DFT results

Crystal  Symmetry  measured  Method  Result
ilmenite-type ZnTiO3  R-3  -  revTPSS  hole effective mass (harmonic mean over directions) 1.403 m₀
La2Y2Pt3  I213  -  r²SCAN  main component V_zz of the EFG tensor at La -6.81 ×10²¹ V/m²; η_Q(La) 0.00; La NQCC (absolute value) 33.9 MHz; frequency of the uppermost La NQR line 7.27 MHz; main component V_zz of the EFG tensor at Y -0.45 ×10²¹ V/m²; η_Q(Y) 0.00
Ga3MgPd4  R-3m, No. 166  -  r²SCAN  main component V_zz of the EFG tensor at Mg -0.03 ×10²¹ V/m²
baddeleyite (O2Zr)  -  band gap 5.5 eV  r2SCAN+rVV10  computed widest gap in the density of states around E_F 4.213 eV; computed highest occupied to lowest unoccupied eigenvalue gap 4.213 eV